{"formula": "tetragonal Ba5ZnGa2", "sg": "I4/mcm", "xc": "r2SCAN", "ΔE_hull [meV atom⁻¹]": 31, "cohesive energy of the solid [eV per atom]": 2.44, "electronic DOS g(E_F) [per eV per atom]": 0.62, "band-structure Sommerfeld coefficient γ_band [mJ/(mol K²)]": 11.68, "density [g cm⁻³]": 4.47}
{"formula": "ScPd4Au", "sg": "Cmmm", "xc": "PBEsol+DMFT", "electronic specific heat coefficient [mJ/(mol K²)]": 4.824}
{"formula": "rhombohedral LaYPd4Sn2", "sg": "R-3m", "xc": "r2SCAN", "ΔE_hull [meV atom⁻¹]": 43, "cohesive energy of the solid [eV per atom]": 4.74, "electronic DOS g(E_F) [per eV per atom]": 0.55, "band-structure Sommerfeld coefficient γ_band [mJ/(mol K²)]": 10.40, "density [g cm⁻³]": 8.81, "energy of formation including the spin-orbit interaction [eV per atom]": -0.859}
{"formula": "Pd5Bi2 with 8/20 substitution of Pd atoms by Cu", "xc": "r2SCAN", "remark": "it fails the test of stability", "ΔV/V on formation from the elements [%]": -12.79, "formation energy (E_form) [eV/atom]": -0.1212, "E_hull (compound itself excluded from the hull) [eV/atom]": 0.1040}
{"formula": "orthorhombic BaIn2SnBi2", "sg": "Pmc21", "xc": "r2SCAN+rVV10", "ΔE_hull [meV atom⁻¹]": 154, "cohesive energy of the solid [eV per atom]": 2.97, "electronic DOS g(E_F) [per eV per atom]": 0.39, "band-structure Sommerfeld coefficient γ_band [mJ/(mol K²)]": 5.46, "density [g cm⁻³]": 7.46, "energy of formation including the spin-orbit interaction [eV per atom]": -0.286}
{"formula": "cubic ZrCo5", "sg": "F-43m", "case": "uniaxially strained by -3.6% along [111], zero transverse strain", "xc": "PBEsol+DMFT", "electronic specific heat coefficient [mJ/(mol K²)]": 82.68}
{"formula": "SmPtGe", "sg": "Pnma", "xc": "r2SCAN", "remark": "4f levels left out", "ΔE_hull [meV atom⁻¹]": 16, "electronic DOS g(E_F) [per eV per atom]": 0.46, "band-structure Sommerfeld coefficient γ_band [mJ/(mol K²)]": 3.30, "density [g cm⁻³]": 11.48, "energy of formation including the spin-orbit interaction [eV per atom]": -1.183}
{"formula": "rhombohedral ScCuAu4Al2", "sg": "R-3m", "xc": "r2SCAN", "ΔE_hull [meV atom⁻¹]": 85, "cohesive energy of the solid [eV per atom]": 4.06, "electronic DOS g(E_F) [per eV per atom]": 0.37, "band-structure Sommerfeld coefficient γ_band [mJ/(mol K²)]": 6.96, "density [g cm⁻³]": 11.82, "energy of formation including the spin-orbit interaction [eV per atom]": -0.477}
{"formula": "orthorhombic SrMoO3", "case": "-0.8% equibiaxial strain in (001)", "xc": "PBEsol+DMFT", "electronic specific heat coefficient [mJ/(mol K²)]": 6.375, "observed": "SrMoO3 (Imma): Sommerfeld coefficient = 7.9 mJ/(mol K²) (roughly, from the heat capacity, on single crystals)"}
{"formula": "triclinic Ce5V2O12", "sg": "P1", "xc": "r2SCAN+U", "electronic DOS g(E_F) [per eV per atom]": 0.80, "band-structure Sommerfeld coefficient γ_band [mJ/(mol K²)]": 35.5, "density [g cm⁻³]": 6.20}
{"formula": "MgZnHfO4", "sg": "Imma", "xc": "r2SCAN", "isochoric molar heat capacity at 50 K [J/(mol K)]": 18.9, "isochoric molar heat capacity at 100 K [J/(mol K)]": 50.4, "isochoric molar heat capacity at 200 K [J/(mol K)]": 105.0, "isochoric molar heat capacity at 298 K [J/(mol K)]": 134.4, "isochoric molar heat capacity at 600 K [J/(mol K)]": 162.4, "isochoric molar heat capacity at 1000 K [J/(mol K)]": 170.1}
{"formula": "tetragonal Fe2PtAu", "sg": "P4/mmm", "xc": "r2SCAN", "ΔE_hull [meV atom⁻¹]": 69, "cohesive energy of the solid [eV per atom]": 4.73, "electronic DOS g(E_F) [per eV per atom]": 0.65, "band-structure Sommerfeld coefficient γ_band [mJ/(mol K²)]": 6.12, "density [g cm⁻³]": 14.47, "energy of formation including the spin-orbit interaction [eV per atom]": -0.128}
{"formula": "triclinic Zn6Ga2Al", "sg": "P-1", "xc": "r2SCAN", "ΔE_hull [meV atom⁻¹]": 55, "cohesive energy of the solid [eV per atom]": 1.96, "electronic DOS g(E_F) [per eV per atom]": 0.28, "band-structure Sommerfeld coefficient γ_band [mJ/(mol K²)]": 5.85, "density [g cm⁻³]": 6.75}
{"formula": "cubic V", "sg": "Im-3m", "xc": "PBEsol+DMFT", "electronic specific heat coefficient [mJ/(mol K²)]": 5.601, "observed": "Sommerfeld coefficient = 9.25 mJ/(mol K²) (bcc)"}
{"formula": "rhombohedral SrNiCu2", "sg": "R-3m", "xc": "r2SCAN", "ΔE_hull [meV atom⁻¹]": 19, "cohesive energy of the solid [eV per atom]": 3.59, "electronic DOS g(E_F) [per eV per atom]": 0.46, "band-structure Sommerfeld coefficient γ_band [mJ/(mol K²)]": 4.40, "density [g cm⁻³]": 5.96}
{"formula": "AlB2-type ZrB2", "sg": "P6/mmm", "xc": "r2SCAN", "specific heat c at room temperature [J/(g K)]": 0.434, "electronic heat capacity [J/(mol K)]": 0.3}
{"formula": "tetragonal Co3Ga2", "sg": "P4/mmm", "case": "(110) surface plane, slab thickness = 4.0 Å", "xc": "PBEsol+DMFT", "electronic specific heat coefficient [mJ/(mol K²)]": 114.00}
{"formula": "Sc5Pt4Zn", "sg": "P4/mmm", "xc": "r2SCAN", "ΔE_hull [meV atom⁻¹]": 16, "cohesive energy of the solid [eV per atom]": 5.57, "electronic DOS g(E_F) [per eV per atom]": 0.50, "band-structure Sommerfeld coefficient γ_band [mJ/(mol K²)]": 11.7, "density [g cm⁻³]": 9.99, "energy of formation including the spin-orbit interaction [eV per atom]": -1.120}
{"formula": "orthorhombic YbPdGe", "sg": "Imm2", "xc": "r2SCAN", "ΔE_hull [meV atom⁻¹]": 8, "cohesive energy of the solid [eV per atom]": 4.26, "electronic DOS g(E_F) [per eV per atom]": 1.23, "band-structure Sommerfeld coefficient γ_band [mJ/(mol K²)]": 8.67, "density [g cm⁻³]": 10.12, "energy of formation including the spin-orbit interaction [eV per atom]": -0.943, "observed": "Sommerfeld coefficient = 150 mJ/(mol K²) (in the ferromagnetic state)"}
{"formula": "tetragonal WNi3Mg2", "sg": "P4/mmm", "xc": "PBEsol+DMFT", "electronic specific heat coefficient [mJ/(mol K²)]": 9.510}
{"formula": "SrSb2", "sg": "Pnma", "xc": "r2SCAN+rVV10", "ΔE_hull [meV atom⁻¹]": 0.0, "cohesive energy of the solid [eV per atom]": 3.33, "electronic DOS g(E_F) [per eV per atom]": 0.13, "band-structure Sommerfeld coefficient γ_band [mJ/(mol K²)]": 0.93, "density [g cm⁻³]": 5.73, "energy of formation including the spin-orbit interaction [eV per atom]": -0.816}
{"formula": "monoclinic SrCu(SeO3)2", "sg": "C2/c", "xc": "r2SCAN", "phonon entropy at 50 K [J/(mol K)]": 25, "phonon entropy at 100 K [J/(mol K)]": 76, "phonon entropy at 200 K [J/(mol K)]": 166, "phonon entropy at 298 K [J/(mol K)]": 237, "phonon entropy at 600 K [J/(mol K)]": 386, "phonon entropy at 1000 K [J/(mol K)]": 507}
{"formula": "rhombohedral Y5N", "sg": "R-3m", "xc": "a learned potential, harmonic, on a structure that the potential relaxed and DFT didn't", "upper-to-lower edge frequency ratio of the lowest phonon band gap (machine-learning potential, 1 if no gap)": 1.034, "ZPE (MLIP) [meV atom⁻¹]": 31.1, "harmonic lattice entropy at 298 K from ML force field phonons [J/(mol K)]": 209.4}
{"formula": "hexagonal Y3IrPtIn3", "sg": "P-6", "xc": "r2SCAN", "ΔE_hull [meV atom⁻¹]": 26, "cohesive energy of the solid [eV per atom]": 4.92, "electronic DOS g(E_F) [per eV per atom]": 0.54, "band-structure Sommerfeld coefficient γ_band [mJ/(mol K²)]": 10.16, "density [g cm⁻³]": 8.96, "energy of formation including the spin-orbit interaction [eV per atom]": -0.865}